Simulation summary

[r²SCAN, harmonic] Hf5Sn3 [P63/mcm]: maximum phonon energy ħω_max (r²SCAN) = 228 cm-1, softest cell-doubling zone-boundary phonon in r2SCAN (imaginary frequencies given as negative) = 37 cm-1, top-to-bottom frequency ratio of the lowest-lying gap in the r2SCAN phonon spectrum (set to 1 in the absence of a gap) = 1.00
[r2SCAN meta-GGA] tetragonal La2RhIr3Sn4 [P-4m2]: real dielectric function ε_1(633 nm) = 1.0, ε_2 at 633 nm = 15
[r²SCAN+rVV10] amorphous 39.6Ta2O5·36GeO2·20.1SiO2·4.3Nb2O5 (remark: a learned potential made the glass): mass density = 5.729 g/cm3, modulus of elasticity in tension = 78.181 GPa, mean cation coordination number = 5.017, average bond length d_avg = 1.871 Å, energy of formation = -2.698 eV per atom
[r²SCAN with HSE06 band edges] amorphous Ge3N4 in contact with Ge(001) (remark: doubtful; this method missed its lab check): valence band offset (VBO, barrier for holes) = 1.73 eV
[r2SCAN meta-GGA] amorphous 66.2SiO2·25Al2O3·8.8ZrO2 (remark: a learned potential made the glass): ε_s = 5.781
[RPBE] Cu12Sb4S13 tetrahedrite: formation energy per atom = -0.2 eV per atom [observed: formation enthalpy -929 kJ/mol (at 298 K, by electromotive force measurements)]
[r2SCAN meta-GGA] BaNi2Al3 [Cmcm]: modulus of the nickel nuclear quadrupole coupling e²Qq/h = 8.04 MHz, highest-frequency Ni NQR line = 4.31 MHz
[r2SCAN meta-GGA] MoMn3Pd12 [P4/mmm], at 3 GPa: net magnetization = 0.9 μB/atom